C17H16O4 (P1, 37 atoms per cell, 273 K, diffraction) by measurement -> cell volume 343.9 Å³, or 9.29 Å³ per atom
C (diamond, Fd-3m, 8 atoms per cell, natural diamond) by measurement -> cell volume 45.38 Å³, or 5.67 Å³ per atom
SiO2 (P3121, Z = 3, diffraction) by measurement -> cell volume 113.2 Å³, or 12.58 Å³ per atom
LaSi2 (Cc type (ThSi2), I41/amd, 12 atoms per cell) by measurement -> cell volume 250.2 Å³, or 20.85 Å³ per atom